{"formula": "RbYSe2 (rubidium yttrium selenide)", "sg": "R-3m", "xc": "HSE06", "calculated minimum direct band gap [eV]": 3.62}
{"formula": "B-type europia", "xc": "r²SCAN", "magnetization M [μ_B/atom]": 2.40}
{"formula": "scandium(III) telluride (Sc2Te3)", "sg": "R-3m", "case": "ultrathin sheet, 1 layer", "xc": "PBE+D3(BJ)", "cleaving energy [J m⁻²]": 0.44}
{"formula": "Ca2HgSn", "sg": "Fm-3m", "xc": "r²SCAN", "calculated minimum direct band gap [eV]": 0.15}
{"formula": "WMoC", "sg": "R3m", "xc": "r²SCAN", "compression modulus [GPa]": 316}
{"formula": "fluorite-type cobalt disilicide", "sg": "Fm-3m", "case": "-3% uniaxial strain along [001]", "xc": "PET-OMat-S (machine-learned potential)", "energy relative to the unstrained structure [meV atom⁻¹]": 6.960, "uniaxial tensile stress (negative in compression) [GPa]": -5.795}
{"formula": "B2 ScCu", "sg": "Pm-3m", "xc": "PBEsol", "magnetization M [μ_B/atom]": 0.00}
{"formula": "zincblende tantalum mononitride", "xc": "PBE", "near-Fermi-level density of states (DOS, window half-width ≈ 0.2 eV) [states/eV per atom]": 0.666, "avg. Fermi velocity vF [10⁵ m/s]": 3.968, "energy relative to the WC-type phase [meV atom⁻¹]": 480.2}
{"formula": "NaAs4O6Br", "sg": "C2/m", "xc": "r²SCAN+rVV10", "volumetric mass density [g/cc]": 4.08, "cohesive energy Ec [eV per atom]": 4.04}
{"formula": "TlBiSe2", "sg": "R-3m", "xc": "r²SCAN, of the electrons alone", "birefringence Δn": 0.115, "refraction index": 4.078}
{"formula": "3C-SiC grown at T = 1200 °C with anion share 0.6 and doped with Al to a concentration of 10^16.5 cm^-3", "xc": "VASP (PBEsol with hybrid band edges)", "log₁₀ of the free-hole density nh in cm⁻³": 16.49, "acceptor level EA [eV]": 0.0839, "log10 of the number of compensating elementary charges per cm³": 12.63, "supersaturation of the dopant [eV]": -0.773}
{"formula": "Co-Ag compound CoAg", "sg": "P-6m2", "case": "-3% uniaxial strain along [11-20]", "xc": "PBEsol", "near-Fermi-level density of states (DOS, window half-width ≈ 0.2 eV) [states/eV per atom]": 1.131, "avg. Fermi velocity vF [10⁵ m/s]": 3.044, "spin polarisation near the Fermi level [%]": -73.44, "maximum spin magnetic moment on a single atom [μ_B]": 1.813}
{"formula": "mercuric telluride (HgTe)", "sg": "P3_221", "xc": "r²SCAN+D4", "min ω_opt(Γ) [cm-1]": 22, "maximum phonon frequency ω_max at Γ (with NAC) [cm-1]": 178}
{"formula": "K-Cd compound KCd2", "sg": "P6_3/mmc", "xc": "r²SCAN", "volumetric mass density [g/cc]": 5.02, "signed distance to the hull of all other phases (positive above) [meV atom⁻¹]": 12, "cohesive energy Ec [eV per atom]": 1.10, "total DOS at the Fermi energy [per eV per atom]": 0.47}
{"formula": "Ga3AsP2", "sg": "Imm2", "xc": "r²SCAN", "maximum eigenvalue of the hole effective-mass tensor [m_0]": 0.88, "energy separation to the next band at the valence band maximum [eV]": 0.05, "complexity factor Nv*K* for electrons": 7.1}
{"formula": "diamond cubic Si", "sg": "Fd-3m", "xc": "LDA", "ΔE relative to the 2H diamond structure [meV atom⁻¹]": -9.65}
{"formula": "ordered CoTe0.5Se1.5", "sg": "P2_1", "xc": "r²SCAN", "cell volume per atom [Å³ per atom]": 18.2}
{"formula": "Ta5Co3B (tantalum cobalt boride)", "sg": "P6_3/mcm", "xc": "PBE", "volumetric mass density [g/cc]": 14.13, "signed distance to the hull of all other phases (positive above) [meV atom⁻¹]": 111, "cohesive energy Ec [eV per atom]": 7.16, "total DOS at the Fermi energy [per eV per atom]": 1.11}
{"formula": "Rb4BeP2", "sg": "R-3m", "xc": "an independent-particle absorption spectrum (r²SCAN+rVV10, shifted to HSE06's gap)", "remark": "by direct transitions alone, 0.78 eV above the indirect gap", "photon energy at which the absorption coefficient reaches 1 μm⁻¹ [eV]": 2.45}
{"formula": "Pd-Pb compound PdPb2", "sg": "P-3m1", "xc": "r²SCAN", "cell volume per atom [Å³ per atom]": 25.4, "experimental value": "PdPb2 (I4/mcm): volume 22.95 Å³/atom (diffraction)"}
{"formula": "HfVWC2 (hafnium vanadium tungsten carbide)", "sg": "R3m", "xc": "PET-OMat-S (machine-learned potential)", "softest optical mode frequency at q = 0 (negative if unstable) [cm-1]": 94.41}
{"formula": "FeAlNbO6 (iron aluminum niobium oxide)", "sg": "P1", "xc": "r²SCAN+U", "maximum local moment m_max [μ_B]": 3.40, "magnetization [T]": 0.47, "magnetic energy difference ΔE = E_other − EFM (lowest-energy other order) [meV per magnetic atom]": 3}
{"formula": "SnGeGaSb3Te8", "sg": "Pm", "case": "+1.2% uniaxial strain along [010]", "xc": "PBE+D3(BJ)", "near-Fermi-level density of states (DOS, window half-width ≈ 0.4 eV) [states/eV per atom]": 0.408, "uniaxial tensile stress (negative in compression) [GPa]": 0.495}
{"formula": "HfRuGe", "sg": "Ima2", "xc": "PBE", "cell volume per atom [Å³ per atom]": 16.4}